DFT results

According to DFT (r2SCAN), orthorhombic CsLaZnTe$_{3}$ in Cmcm, No. 63 has an atomic volume of 39.8 Å3/atom. In experiments on it, the volume is 37.97 Å³/atom (153 K, diffraction). At the DFT (PBEsol) level, rhombohedral YTl$_{2}$InCl$_{6}$ in R3, No. 146 shows an atomic volume of 32.7 Å3/atom. According to DFT (r2SCAN), monoclinic La$_{4}$RuAu$_{3}$ in Pm, No. 6 has an atomic volume of 26.8 Å3/atom. According to DFT (r2SCAN), cubic Rb$_{2}$HgTe in Fm$\bar{3}$m, No. 225 has an atomic volume of 40.1 Å3/atom. At the DFT (r2SCAN) level, Mo3FeNiN in P213 shows an atomic volume of 12.3 Å3/atom. According to DFT (r2SCAN), monoclinic Li$_{3}$Ce$_{2}$NpS$_{6}$ in C2/m, No. 12 has an atomic volume of 22.3 Å3/atom. At the DFT (r2SCAN) level, Rb2KHg3F12 in C2/m shows an atomic volume of 18.8 Å3/atom. According to DFT (r2SCAN), AgSbSe2 in R-3m has an atomic volume of 23.9 Å3/atom.